crystal; space group; theory; mean atomic volume [Å³ per atom]; experimental value
LiMnSiO₄; Imma, #74; r2SCAN; 9.3; -
hcp Y; P63/mmc; LDA; 29.9; volume = 33.18 Å³/atom (diffraction)